Calculated properties

| crystal | symmetry | system | method | remark | result | expt. |
|---|---|---|---|---|---|---|
| Cd$_6$S$_4$SeTe | P3m1 | - | PET-OMat-S (machine-learned potential) | - | formation energy -0.59 eV per atom | - |
| Ir3PtAl4 | P4/mmm | (110) surface, 10.3 Å film | DFT-r2SCAN | - | work function 5.09 eV | - |
| Ag$_2$VO(P$_2$O$_7$) | P2$_1$/c | (011) facet, Ag (out of Ag$_2$O) termination above half a layer of O, half a layer of O, AgO (out of Ag$_2$O) and O | r2SCAN+U | - | calculated gap at face 1.86 eV | - |
| YV$_x$Al$_{1-x}$O$_3$ (x = 0.75) | Pnma | randomly substituted solid solution | r2SCAN+U | - | volume 11.0 Å³ per atom | - |
| Ta2W3Mo2 | - | (10-11) film, about 11 Å thick (on the ordered crystal's own axes), with Nb for the outermost Ta | DFT-PBEsol | - | density of states within about 0.2 eV of the Fermi level 0.740 states/eV per atom | - |
| C12H17KO | P21 | - | r2SCAN+rVV10 | - | energy above hull 79 meV/atom; cohesive energy 4.62 eV/atom; density 1.24 g/cm³ | - |
| La2Sn2O7 | Fd-3m | - | DFT-r2SCAN | - | lattice thermal conductivity along a at 300 K by the Boltzmann equation in r2SCAN 7.41 W/(m K); lattice thermal conductivity along b at 300 K by the Boltzmann equation in r2SCAN 7.41 W/(m K); lattice thermal conductivity along c at 300 K by the Boltzmann equation in r2SCAN 7.41 W/(m K); free path beyond which half of the heat is carried at 300 K by the Boltzmann equation in r2SCAN 125.2 nm; mean lattice thermal conductivity with one isotope of each element at 300 K by the Boltzmann equation in r2SCAN 7.43 W/(m K); share of the heat-carrying phonons' scattering that is by four-phonon collisions at 300 K by the Boltzmann equation in r2SCAN 5.6 % | - |
| CeMgPO | R$\bar{3}$m | - | MACE-MPA-0 (machine-learned potential) | - | volume 19.0 Å³ per atom | - |
| film of trigonal SiO$_2$(10$\bar{1}$0) on LaFeO$_3$(110) | - | - | r2SCAN+rVV10 | - | shortest distance across 1.64 Å | - |
| CaZnSi | Imma | - | DFT-HSE06 | - | lowest optical phonon at the zone centre (negative if imaginary) -124.3 cm⁻¹ | - |
| film of InBi(102) on Ru(10$\bar{1}$1), coincidence cell 4 | - | - | r2SCAN+rVV10 | - | work of separation 2.68 J/m²; shortest distance across 2.68 Å; contact potential -0.859 eV | - |
| MgSnO2F2 | Pmmm | - | DFT-r2SCAN | - | calculated band gap 2.67 eV | - |
| Hf$_3$NiGe$_3$ | C2/m | - | DFT-PBEsol | - | magnetic moment 0.00 μB per atom | - |
| K$_2$ZnMo$_2$O$_8$ | P$\bar{4}$ | - | r2SCAN+rVV10 | - | magnetic moment 0.00 μB per atom | - |
| ordered Cd$_{0.25}$Zn$_{0.75}$Se | P$\bar{4}$3m | Se antisite on the Cd site | r2SCAN with HSE06 band edges | further charges may be stable | transition level above valence band (+2/+1) 0.29 eV; transition level below conduction band (+2/+1) 1.81 eV; transition level above valence band (+1/0) 0.66 eV; transition level below conduction band (+1/0) 1.44 eV; transition level above valence band (0/-2) 1.80 eV; transition level below conduction band (0/-2) 0.30 eV | - |
| F-43m LiAlSi(110) on P-4m2 HgCdTe2(100) [zincblende (110)] | - | - | r2SCAN+rVV10 | - | work of separation 0.80 J/m²; shortest distance across 2.48 Å; interface dipole -0.45 eV | - |
| ordered Cd$_{0.6}$Mg$_{0.4}$Te | R3m | +0.8% isotropic strain within the (0001) plane | DFT-PBEsol | - | calculated smallest direct gap 1.052 eV | Cd0.6Mg0.4Te (alloy, F-43m): band gap = 2.35 eV (film, 5 K) |
| BaPuO$_2$ | R$\bar{3}$m | - | r2SCAN+U | - | states at the Fermi level 0.32 per eV per atom | - |
| MgIr$_3$(SO$_4$)$_6$ | R3 | - | DFT-r2SCAN | - | elastic constant (C11) 107 GPa; elastic constant (C12) 35.4 GPa; elastic constant (C13) 53.6 GPa; elastic constant (C33) 109 GPa; elastic constant (C44) 54.6 GPa; elastic constant (C14) -7.4 GPa | - |
| Ba$_2$RhAuGa | P4/nmm | - | DFT-r2SCAN | - | calculated band gap with spin-orbit coupling 0.00 eV | - |
| In2HfS3 | P21/m | - | HSEsol | - | magnetic moment 0.00 μB per atom | - |
| K$_4$Ba$_4$Bi$_4$HfSn$_3$O$_{24}$ | I4mm | - | DFT-r2SCAN | - | magnetic moment 0.00 μB per atom | - |
| Fe$_5$Si$_3$ | R$\bar{3}$m | - | DFT-r2SCAN | - | volume 10.4 Å³ per atom | Fe5Si3 (P63/mcm): volume = 11.58 Å³/atom (diffraction) |
| In2AlGaPAs3 | Cm | - | DFT-PBEsol | - | formation energy -0.28 eV per atom | - |